Y₃NiGa₃Ge₂ in P6̄2m by r2SCAN -> formation energy from the elements -0.78 eV/atom
Ni₃CuO in Pm3̄m by PBEsol -> formation energy from the elements -0.15 eV/atom
Ru3Sn2Si in Cmmm by r2SCAN+rVV10 -> formation energy from the elements -0.19 eV/atom
MnFe₄PdPt₂ in Pmmm by r2SCAN (remark: doubtful: it includes the strain energy of another functional's geometry) -> formation energy from the elements -0.20 eV/atom
ordered YCo₂Si₀.₅Ge₀.₅ in Amm2, 1 + 1 superlattice by r2SCAN (remark: doubtful) -> formation energy from the elements -0.47 eV/atom
ordered LaPdGa₂Si₀.₅Ge₀.₅ in Pmm2, 1 + 1 superlattice by r2SCAN -> formation energy from the elements -0.78 eV/atom
YTe in P6̄m2 by RPA@r2SCAN -> formation energy from the elements -1.52 eV/atom
Sr₆UO₈ in Fm3̄m by r2SCAN+U -> formation energy from the elements -3.16 eV/atom
TiNbRh₆Pb₄ in Cmmm by HSE06 -> formation energy from the elements -0.33 eV/atom
HgInPTe in R3m by PET-OMat-S (machine-learned potential) -> formation energy from the elements -0.14 eV/atom
Rb₂Cd₂SSe₂ in C2/m by optB88-vdW -> formation energy from the elements -1.06 eV/atom
K₃Y₃TiSe₈ in R3̄m by r2SCAN+rVV10 -> formation energy from the elements -1.86 eV/atom
Sc₆Rh₂Ga in Immm by r2SCAN -> formation energy from the elements -0.65 eV/atom
Ca₀.₇Sr₁.₃CuO₃ in Immm, random substitutional alloy by r2SCAN -> formation energy from the elements -2.34 eV/atom
FeO in C2/m by r2SCAN+U -> formation energy from the elements -1.41 eV/atom [experiment: FeO (Fm-3m): formation enthalpy -272 kJ/mol (powder, tabulated thermochemical value)]
MnRuO₃(SO₄) in P1̄ by r2SCAN+U+rVV10 -> formation energy from the elements -1.44 eV/atom